First-principles data

1. Bi1 La3 O4 Te1 Th1 [P4mm, no. 99]: r²SCAN, harmonic, at constant volume harmonic heat capacity at 298 K by r2SCAN 223 J/(mol K)
2. hafnium zirconium nitride Hf6Zr2N [Fm-3m, no. 225]: r²SCAN energy above hull 97 meV/atom, cohesive energy 6.42 eV/atom, states at Fermi level 0.95 per eV per atom, unenhanced Sommerfeld coefficient 20.25 mJ/(mol K²), density 11.51 g/cm³, formation energy with spin-orbit coupling -0.387 eV/atom
3. indium tantalum sulfide InTa5S8 [C2/m, no. 12]: r²SCAN energy above hull 91 meV/atom, cohesive energy 5.77 eV/atom, states at Fermi level 0.43 per eV per atom, unenhanced Sommerfeld coefficient 14.1 mJ/(mol K²), density 7.99 g/cm³, formation energy with spin-orbit coupling -1.059 eV/atom
4. TiTaV2Ge2 [P4mm]: PBEsol+DMFT electronic heat capacity coefficient γ 7.932 mJ/(mol K²)
5. Sc2CoRu2Ir intermetallic [C2/m, no. 12]: PBEsol+DMFT electronic heat capacity coefficient γ 21.762 mJ/(mol K²)
6. VRe8 [I4/mmm]: PBEsol+DMFT electronic heat capacity coefficient γ 21.303 mJ/(mol K²)
7. vanadium zinc gallium carbide V4ZnGaC2 [P-6m2, no. 187]: r²SCAN energy above hull 3 meV/atom, cohesive energy 5.29 eV/atom, states at Fermi level 0.51 per eV per atom, unenhanced Sommerfeld coefficient 9.60 mJ/(mol K²), density 6.38 g/cm³
8. YFeTl5 intermetallic [I4/mmm, no. 139]: PBEsol+DMFT electronic heat capacity coefficient γ 41.174 mJ/(mol K²)
9. barium nickel arsenide Ba2NiAs3 [Fmmm, no. 69]: r²SCAN+rVV10 energy above hull 114 meV/atom, cohesive energy 4.00 eV/atom, states at Fermi level 0.63 per eV per atom, unenhanced Sommerfeld coefficient 8.94 mJ/(mol K²), density 5.87 g/cm³
10. Cd(OH)2 [P-3m1]: r²SCAN+rVV10 vibrational entropy (50 K) 9.0 J/(mol K), vibrational entropy (100 K) 25.5 J/(mol K), vibrational entropy (200 K) 61.0 J/(mol K), vibrational entropy (298 K) 90.5 J/(mol K), vibrational entropy (600 K) 155.0 J/(mol K), vibrational entropy (1000 K) 208.0 J/(mol K); vs lab value: standard entropy = 95.4 J/(mol K) (C6, 298 K)
11. Al4 Co6 Ga2 In1 Zn1 [C2/m, no. 12]: PBEsol+DMFT electronic heat capacity coefficient γ 51.49 mJ/(mol K²)
12. HfZn2 intermetallic [P63/mmc, no. 194]: r²SCAN energy above hull 0.0 meV/atom, cohesive energy 3.39 eV/atom, states at Fermi level 0.22 per eV per atom, unenhanced Sommerfeld coefficient 1.53 mJ/(mol K²), density 10.34 g/cm³, formation energy with spin-orbit coupling -0.286 eV/atom; vs lab value: HfZn2 (MgCu2 type, Fd-3m): Sommerfeld coefficient = 19.8 mJ/(mol K²) (low-temperature heat capacity)
13. Na3Mg(CO3)2Cl [Fd-3]: r²SCAN vibrational entropy (50 K) 17 J/(mol K), vibrational entropy (100 K) 70 J/(mol K), vibrational entropy (200 K) 179 J/(mol K), vibrational entropy (298 K) 263 J/(mol K), vibrational entropy (600 K) 441 J/(mol K), vibrational entropy (1000 K) 590 J/(mol K)
14. La2AgAu4Al3 [P-4m2]: r²SCAN energy above hull 53 meV/atom, cohesive energy 4.22 eV/atom, states at Fermi level 0.53 per eV per atom, unenhanced Sommerfeld coefficient 12.6 mJ/(mol K²), density 9.77 g/cm³, formation energy with spin-orbit coupling -0.729 eV/atom
15. Ca2InGaN2 [P4mm]: r²SCAN energy above hull 70 meV/atom, cohesive energy 3.94 eV/atom, states at Fermi level 0.13 per eV per atom, unenhanced Sommerfeld coefficient 1.80 mJ/(mol K²), density 4.76 g/cm³
16. lanthanum yttrium selenide LaY3Se4 [Pm-3m, no. 221]: PET-OMAD-S (machine-learned potential) mean linear thermal expansion coefficient at 300 K 14.87 10⁻⁶/K, mean Grüneisen parameter at 300 K 2.222, heat capacity at constant pressure at 300 K 197.44 J/(mol K), entropy at 298.15 K 302.56 J/(mol K)
17. scandium zirconium titanium nitride ScZr2Ti3N6 [C2/m, no. 12]: r²SCAN energy above hull 48 meV/atom, cohesive energy 6.80 eV/atom, states at Fermi level 0.36 per eV per atom, unenhanced Sommerfeld coefficient 10.2 mJ/(mol K²), density 5.92 g/cm³
18. CaRh3ZnGa intermetallic [P-6m2, no. 187]: r²SCAN energy above hull 77 meV/atom, cohesive energy 4.33 eV/atom, states at Fermi level 0.47 per eV per atom, unenhanced Sommerfeld coefficient 6.66 mJ/(mol K²), density 7.91 g/cm³
19. indium tungsten oxide In6WO12 [R-3, no. 148]: r²SCAN volume at 300 K 12.44 Å³/atom, density at 300 K 7.48 g/cm³, static bulk modulus 174 GPa, bulk modulus at 0 K 170 GPa, bulk modulus at 300 K 168 GPa, heat capacity at constant pressure at 300 K 376 J/(mol K); vs lab value: volume = 12.19 Å³/atom (diffraction)
20. barium yttrium palladium oxide Ba2YPdO6 [Fm-3m, no. 225]: r²SCAN energy above hull 18 meV/atom, cohesive energy 5.32 eV/atom, states at Fermi level 0.54 per eV per atom, unenhanced Sommerfeld coefficient 12.8 mJ/(mol K²), density 6.47 g/cm³
21. manganese aluminum silicide Mn2Al3Si2 [I4/mmm, no. 139], double counting: fixed, bands: pbesol, kelvin: 600: PBEsol+DMFT at 600 K with a fixed double counting magnetic ions' share of the states at the poorer edge of the gap by DMFT, taken as 0 if there is no gap or a wide band sets it 0.00 %, electronic heat capacity coefficient by DMFT 7.7 mJ/(mol K²)
22. amorphous Nb51Ta49 oxide: r²SCAN+rVV10 (remark: a learned potential made the glass) vibrational entropy at 300 K 2.39 k_B per atom, zero-point energy 71.8 meV/atom
23. lanthanum gold germanide LaAuGe [P63mc, no. 186], element: Au: r²SCAN, harmonic ratio of the lowest phonon gap's upper edge to its lower (1 if there is no gap) by r2SCAN 1.22, zero-point energy by r2SCAN 20.1 meV per atom, vibrational entropy at 298 K by r2SCAN 132.6 J/(mol K), mean frequency of Au's vibrations by r2SCAN 79 cm⁻¹, mean force constant of Au by r2SCAN 89 N/m, root-mean-square displacement of Au along one axis at 0 K by r2SCAN 0.0355 Å
24. KCo2Se2 [I4/mmm]: r²SCAN isochoric heat capacity (50 K) 43.5 J/(mol K), isochoric heat capacity (100 K) 87.0 J/(mol K), isochoric heat capacity (200 K) 112.5 J/(mol K), isochoric heat capacity (298 K) 119.0 J/(mol K), isochoric heat capacity (600 K) 123.5 J/(mol K), isochoric heat capacity (1000 K) 124.0 J/(mol K)
25. Mg4Rh2PdAg intermetallic [R-3m, no. 166]: r²SCAN energy above hull 9 meV/atom, cohesive energy 3.59 eV/atom, states at Fermi level 0.25 per eV per atom, unenhanced Sommerfeld coefficient 4.64 mJ/(mol K²), density 6.92 g/cm³
26. VInGa3 intermetallic [R-3m, no. 166]: PBEsol+DMFT electronic heat capacity coefficient γ 14.215 mJ/(mol K²)
27. La5Zn intermetallic [C2/m, no. 12]: r²SCAN energy above hull 24 meV/atom, cohesive energy 3.63 eV/atom, states at Fermi level 1.18 per eV per atom, unenhanced Sommerfeld coefficient 16.74 mJ/(mol K²), density 6.11 g/cm³
28. amorphous InGeTe (atomic ratio In:Ge:Te = 20:24:56): r²SCAN+rVV10 (remark: a learned potential made the glass) vibrational entropy at 300 K 5.69 k_B per atom, zero-point energy 19.3 meV/atom
29. ZrMn2 intermetallic [P63/mmc, no. 194]: r²SCAN isochoric heat capacity (50 K) 15.0 J/(mol K), isochoric heat capacity (100 K) 44.4 J/(mol K), isochoric heat capacity (200 K) 64.8 J/(mol K), isochoric heat capacity (298 K) 69.9 J/(mol K), isochoric heat capacity (600 K) 73.5 J/(mol K), isochoric heat capacity (1000 K) 74.4 J/(mol K)
30. Ba2MnZrO6 [Fm-3m]: r²SCAN+U vibrational entropy (50 K) 12 J/(mol K), vibrational entropy (100 K) 50 J/(mol K), vibrational entropy (200 K) 137 J/(mol K), vibrational entropy (298 K) 211 J/(mol K), vibrational entropy (600 K) 366 J/(mol K), vibrational entropy (1000 K) 488 J/(mol K)
31. Co2Pt5Ni3 [C2/m], +0.8% biaxial strain in the (001) plane: PBEsol+DMFT electronic heat capacity coefficient γ 115.2 mJ/(mol K²)
32. HfCoGe2 [P4/nmm]: PBEsol+DMFT electronic heat capacity coefficient γ 6.144 mJ/(mol K²)